Values from experiment

In the laboratory, H5C5SNO (Pbca, 104 atoms per cell, 295 K, diffraction) shows a volume of the unit cell of 1127 Å³.
In the laboratory, MoN (P63mc, Z = 8, powder, neutron diffraction) shows a volume of the unit cell of 160.1 Å³.